Calculated properties

Calculations on WC-type NV with r2SCAN, quasi-harmonic to first order, at constant pressure, with the electrons' part, if any yield a heat capacity at constant pressure at 300 K by r2SCAN of 33.4 J/(mol K). In experiments on NV (Fm-3m), the heat capacity is 38 J/(mol K) (298.16 K, low-temperature calorimetry).